ordered Sn0.25Si0.75C (P-43m, #215) / PBEsol / static dielectric constant: 12
TiSiO4 (Cmmm, #65) / PBEsol (remark: doubtful) / static dielectric constant: 105 [measured: Ti0.5Si0.5O2 (alloy): static permittivity 23 (sol-gel film calcined at 600 C, 0.5 kHz to 13 MHz, approximate)]
BaSrTiO4 (I4mm, #107) / PBEsol / static dielectric constant: 169
Be4In3Al5S16 (Pm) / r2SCAN / static dielectric constant: 13
LaTiTaO6 (P212121) / r2SCAN / static dielectric constant: 57 [measured: LaTiTaO6 (phase not stated): static permittivity 24.4 (ceramic, microwave frequency)]
orthorhombic Ca2Ge / r2SCAN / static dielectric constant: 25
zinc-blende CdS, +1% axial strain in the [001] direction / PBEsol (remark: doubtful) / static dielectric constant: 10 [measured: unstrained CdS (P63mc): static permittivity 9.02 (300 K, for shear acoustic mode)]
ordered Mg0.75Zn0.25F2 (Pmmm, #47) / PBEsol / static dielectric constant: 6
YSbSiO6 (P312, #149) / r2SCAN / static dielectric constant: 12
ordered BaZr0.5Ti0.5O3 (I4mm, #107), keeping the Pb2ZrTiO6 lattice / LDA / static dielectric constant: 104
alpha-CsCl (Pm-3m), +1.5% biaxial strain in the (110) plane / LDA / static dielectric constant: 8 [measured: unstrained CsCl (Pm-3m): static permittivity 7.2]
LuTeI (P3m1, #156) / r2SCAN+rVV10 / static dielectric constant: 10
LaSBr (P-62m, #189) / r2SCAN / static dielectric constant: 17
Mg2TaSb3O12 (Cmm2, #35) / PBEsol / static dielectric constant: 14
zinc-blende BP (F-43m, #216) / PBE / static dielectric constant: 9 [measured: static permittivity 11]
rutile-type ZrO2 (P42/mnm) / PBEsol / static dielectric constant: 35 [measured: ZrO2 (phase not stated): static permittivity 25 (gate dielectric)]